DFT results

Compound	Symmetry	Case	Method	Remark	Result	experimental value
BaBiPt	P63/mmc	-	r2SCAN	-	crystallographic density D_x 9.51 g/cc; decomposition energy (negative if stable) 11 meV per atom; cohesive energy (E_coh) 4.21 eV atom⁻¹; density of states at the Fermi level 0.84 per eV per atom	-
C2Gd	Cmcm	-	r2SCAN	-	largest atom-resolved magnetic moment 6.92 μB; saturation magnetization 0.00 T; magnitude of the spin polarization at the Fermi level 0.0 %; ferromagnetic stabilization energy relative to the lowest competing magnetic order -6.8 meV per magnetic atom	-
tetragonal CaF3Rb	-	-	HSE06, of the electrons alone, at long wavelengths	-	optical anisotropy Δn 0.003; index of refraction 1.419	-
ClOSb	P21/c	-	DD-r2SCANH with spin-orbit coupling	-	computed bandgap 4.4 eV	-
GaInPSb	R3m	Cd-on-Ga substitution (Cd_Ga), 1 of 7 replaced	PBE	-	cell length a 4.265 Å; c-axis lattice parameter 21.67 Å; ⟨d_NN⟩ (dopant site, 4-fold coordination) 2.721 Å; volume change per atom 0.132 %	-
4H-SiC crystal grown in hydrogen (10^−1 bar, 1450 °C, anion share 1) with Al incorporated at 10^17.8 cm⁻³ and then heat-treated at 1200 °C	-	-	HSE06 defect energies in mass action	hydrogen from H2 or its compound with the anion, whichever gives it the lower chemical potential	common logarithm of the number of holes per cubic centimeter 16.91; thermodynamic supersaturation -0.904 eV	-
Au2CsPS4	C2	-	r2SCAN+rVV10	-	crystallographic density D_x 5.59 g/cc; cohesive energy (E_coh) 3.57 eV atom⁻¹	-
rock-salt ScAs	Fm-3m	+2% biaxial strain in the (001) plane	PBEsol	-	crystallographic density D_x 4.860 g/cc; average nearest-neighbor distance ⟨d_NN⟩ 2.690 Å; smallest first-neighbour distance of arsenic 2.690 Å; longest As bond length in the first coordination shell 2.759 Å; strain component in the direction normal to (001) -0.581 %	-
CNaO3Rb	P63/mmc	-	r2SCAN	-	crystallographic density D_x 3.36 g/cc; cohesive energy (E_coh) 4.87 eV atom⁻¹	-
CoO4P	I-4	-	r2SCAN	-	ΔE_f -1.8 eV atom⁻¹	-
AgAlCu	P3m1	-	LDA	-	softest optical mode frequency at q = 0 (negative if unstable) 86.38 cm^-1	-
PtS	P42/mmc	(001) in-plane biaxial strain of -2%	AM05	-	computed minimum vertical band gap 0.238 eV	PtS (tetragonal, B17, P42/mmc): band gap 0.64 eV (polycrystal, thermal gap, p-type)
Cs2Te	Fm-3m	-	r2SCAN+rVV10	-	computed bandgap 2.1 eV	Cs2Te (Pnma): band gap 3.3 eV
ErIS	Pmmn	temperature: 300	r2SCAN+rVV10	-	κ_lat along the highest-conductivity axis (T = 300 K, r2SCAN+rVV10) 4.1 W m-1 K-1; isotopically pure average lattice thermal conductivity at 300 K (r2SCAN, BTE) 2.64 W m-1 K-1; 4-phonon to total scattering rate ratio for heat-carrying modes (phonon BTE, r2SCAN, 300 K) 21 %; r2SCAN BTE mean free path Λ_50 at 50% thermal conductivity accumulation at 300 K 13.2 nm	-
Ni4SiYb	Cmmm	-	PBE	-	cell volume per atom 14 A^3/atom	-
H2HgPd2	I4/mmm	-	r2SCAN	-	ΔE_f -0.1 eV atom⁻¹	-
GeKTl	P42/mmc	-	r2SCAN+rVV10	-	crystallographic density D_x 5.33 g/cc; decomposition energy (negative if stable) 308 meV per atom; cohesive energy (E_coh) 2.33 eV atom⁻¹; density of states at the Fermi level 0.45 per eV per atom	-
IrO2	P42/mnm	(001) in-plane biaxial strain of +2.4%	LDA	-	N(E) within ~0.2 eV of E_F 0.505 states/eV per atom	-
griceite (FLi)	-	+1% [001] uniaxial strain	PET-OMAD-S (machine-learned potential)	-	cell volume per atom 8 A^3/atom	unstrained FLi (Fm-3m): volume 8.17 Å³/atom (diffraction)
Sc2InAlN4	R-3m	-	PET-OMAD-S (machine-learned potential)	-	incompressibility 204 GPa	-
Ce2Cr2Mn6Al9	R-3m	-	r2SCAN	-	cell volume per atom 17 A^3/atom	-
BaIn4Ir	Pmma	-	PBEsol, quasi-harmonic to first order	-	orientationally averaged linear TEC α at T = 300 K (GGA-PBEsol) 15.3 ppm/°C; average α_L (PBEsol, 300–1000 K) 15.6 ppm/°C; PBEsol Grüneisen parameter γ at 300 K 1.60; PBEsol temperature derivative of pressure at constant volume at 300 K 2.63 MPa/K	-
wurtzite BP	-	(0001) in-plane biaxial strain of +1%	PBE	-	cell volume per atom 12 A^3/atom	unstrained BP (F-43m): volume 11.68 Å³/atom (diffraction)
HfRe	Pm-3m	-	PBE	-	crystallographic density D_x 17.18 g/cc; decomposition energy (negative if stable) 27 meV per atom; cohesive energy (E_coh) 7.40 eV atom⁻¹; density of states at the Fermi level 0.69 per eV per atom	-